## SrZn₂N₂ (P-3m1, no. 164)
HSE results
computed Eg^dir: 1.66 eV
computed band-gap energy (incl. SOC): 1.66 eV
lab value: band gap 1.6 eV (powder)

## Ta6Nb5Sb (Immm)
r²SCAN results
imaginary dielectric function ε2 (interband only) at 3 eV: 17
imaginary dielectric function ε2 (interband only) at 5 eV: 17

## eta-TiNi₃
r2SCAN+D3 results
enthalpy of formation: -0.5 eV/atom
lab value: formation enthalpy -138.8 kJ/mol (298 K)

## Li₄ZnAs₂ (R-3m, no. 166)
r²SCAN results
enthalpy of formation: -0.7 eV/atom

## In₂HfBr₂I₄ (C2/m, no. 12), +3% (100) biaxial strain
HSE results
electron effective mass m*: 1.05 m₀

## BaSnV₂O₈ (C2/m, no. 12)
r²SCAN results
static dielectric constant: 11

## La₂Mn₃Si₅ (P-1, no. 2)
r²SCAN results
electronic DOS at the Fermi energy: 0.49 per eV per atom

## Sr₂ErCu₂GaO₇ (Ima2, no. 46)
r2SCAN+U results
Sr-site Vzz: -3.47 ×10²¹ V/m²
Sr-site field-gradient asymmetry parameter: 0.43
abs(CQ) for Sr: 25.6 MHz
highest-frequency Sr NQR line: 4.20 MHz
Cu-site Vzz: -9.24 ×10²¹ V/m²
Cu-site field-gradient asymmetry parameter: 0.05

## CaHf₄Se₈ (R-3m, no. 166)
r2SCAN+rVV10 results
mean Ca Bader volume: 13.4 Å³
mean Hf Bader volume: 13.4 Å³
mean Se Bader volume: 32.8 Å³

## LiSr₃IrO₆ (C2/c, no. 15)
r2SCAN and HSE06 results
ωLO,max: 693 1/cm

## HfZrAg (I4mm, no. 107)
r²SCAN results
elastic tensor component C11: 183 GPa
elastic tensor component C12: 62.2 GPa
elastic tensor component C13: 96.1 GPa
elastic tensor component C33: 148 GPa
elastic tensor component C44: 70.2 GPa
elastic tensor component C66: 41.5 GPa

## Sc₂FeIr₉ (P4/mmm, no. 123)
r²SCAN results
Sc-site Vzz: 0.05 ×10²¹ V/m²
abs(CQ) for Sc: 0.273 MHz
highest-frequency Sc NQR line: 0.057 MHz
Fe-site Vzz: -0.59 ×10²¹ V/m²
Fe-site field-gradient asymmetry parameter: 0.09

## SrAg₅Al₂ (Immm, no. 71)
r²SCAN results
electron occupation of the 4d subshell per silver atom: 9.8
occupied Ag 4d band center relative to the Fermi level: -5.10 eV
electron occupation of the 3p subshell per aluminum atom: 2.7
occupied Al 3p band center relative to the Fermi level: -2.55 eV

## Sc₂CuSi₂ (C2/m, no. 12)
r²SCAN results
enthalpy of formation: -0.7 eV/atom

## NaUSiO5 (C2/c)
r2SCAN+U results
electron occupation of the 2p subshell per oxygen atom: 4.9
centroid of the occupied O 2p PDOS (E_VBM = 0): -3.07 eV

## SrRuGa₄ (Pmma, no. 51)
r²SCAN results
mean Sr Bader volume: 19.0 Å³
mean Ru Bader volume: 20.6 Å³
mean Ga Bader volume: 19.6 Å³

## clinopyroxene CaMgGe₂O₆, (0 0 1)-oriented surface, top layer 2 O, then O, from the bulk band edges
HSE results
surface ionization energy: 7.3 eV

## vertical WS₂/GaS heterostructure of monolayers
HSE06 with r2SCAN's spin-orbit shift results
computed energy gap of the bottom layer: 3.297 eV
computed energy gap of the top layer: 2.044 eV

## SrMg(SO₄)₂ (R-3, no. 148)
r²SCAN results
mean Sr on-site force constant: 64 N/m
mean Mg on-site force constant: 150 N/m
mean S on-site force constant: 1278 N/m
mean O on-site force constant: 375 N/m

## SrMg₂V₂O₈ (I4₁cd, no. 110)
HSE results
optical dielectric constant: 3.43
optical refractive index: 1.85
double refraction: 0.036
reflectance in the transparent region below the gap: 0.089
electronic dipole polarizability: 16.9 Å³ per formula unit

## FePd₃O₆ (Cmmm, no. 65)
r2SCAN+U results
dE_g/dP: 0.9 meV/GPa
computed band gap volume deformation potential: -0.18 eV
computed derivative of the smallest direct gap with respect to ln V: -0.18 eV
log-log slope of magnetic moment versus volume: 0.05
bulk modulus (K): 201 GPa

## RhPt₁₂Zn₃ (P4/mmm, no. 123)
r²SCAN results
Rh-projected spin moment magnitude from a calculation with spin-orbit coupling: 0.85 μB

## NbNiRhZn (F-43m, no. 216)
r²SCAN results
electron occupation of the 4d subshell per niobium atom: 4.4
centroid of the occupied Nb 4d PDOS (E_VBM = 0): -3.01 eV
electron occupation of the 3d subshell per nickel atom: 8.8
centroid of the occupied Ni 3d PDOS (E_VBM = 0): -2.46 eV
electron occupation of the 4d subshell per rhodium atom: 8.4
centroid of the occupied Rh 4d PDOS (E_VBM = 0): -3.22 eV

## ScHfCo₂Al₄ (Amm2, no. 38)
r²SCAN results
elastic tensor component C11: 188 GPa
elastic tensor component C12: 120 GPa
elastic tensor component C13: 86.2 GPa
elastic tensor component C22: 207 GPa
elastic tensor component C23: 80.3 GPa
elastic tensor component C33: 214 GPa

## RhNiAl2 (Pmma)
SevenNet-l3i5 (machine-learned potential) results
incompressibility: 185 GPa

## PtSe₄ (P2₁/c, no. 14), negative charge carriers (e⁻)
r2SCAN + SOC results
remark: The undoped crystal's own electrons and holes change the coefficient by 10 μV/K or more up to 10²¹ per cm³ at 300 K, up to 10²¹ at 600 K and up to 10²¹ at 900 K, and the second set's often at heavier doping and lower temperature too. Those values hang on the overlap, and on giving electrons and holes the same relaxation time. r2SCAN can close a real gap. HSE06 gives these bands no gap
Seebeck coefficient at 600 K and a carrier concentration of 1e+18 cm⁻³: -15 μV K⁻¹
Seebeck coefficient at 600 K and a carrier concentration of 1e+19 cm⁻³: -15 μV K⁻¹
Seebeck coefficient at 600 K and a carrier concentration of 1e+20 cm⁻³: -18 μV K⁻¹
Seebeck coefficient at 600 K and a carrier concentration of 1e+21 cm⁻³: -32 μV K⁻¹

## Fe5(PO4)2(P2O7)2 (P21)
r2SCAN+U results
dNN(P–O): 1.50 Å
dNN(Fe–O): 1.89 Å

## RbAuC₂ (P4/mmm, no. 123)
r²SCAN results
electron effective mass m*: 0.45 m₀

## InGaSb₂(100) [zincblende (110)]/hexagonal BN(0001)
r2SCAN+rVV10 results
ideal work of separation: 0.234 J/m²
minimum atom–atom distance between film and substrate: 3.63 Å
interface dipole potential: 0.223 eV

## Sr₃SiO (Pnma, no. 62)
r2SCAN+rVV10 results
shear modulus μ: 37.2 GPa
elastic modulus: 90.1 GPa
Poisson's coefficient ν: 0.21
density ρ: 4.03 g/cm^3
bulk modulus (K): 51.8 GPa
elastic anisotropy index Aᵁ: 0.03

## Y3TaO7 (Cmcm)
r2SCAN+D3(BJ) results
average high-frequency dielectric constant: 4.243
polarization-averaged long-wavelength refractive index: 2.060

## Na₅VO₅ (Pbcm, no. 57), (1 1 1)-oriented surface, top layer half a layer of Na₄O₂, then 2 Na, from the bulk band edges
HSE results
surface electron affinity: 0.6 eV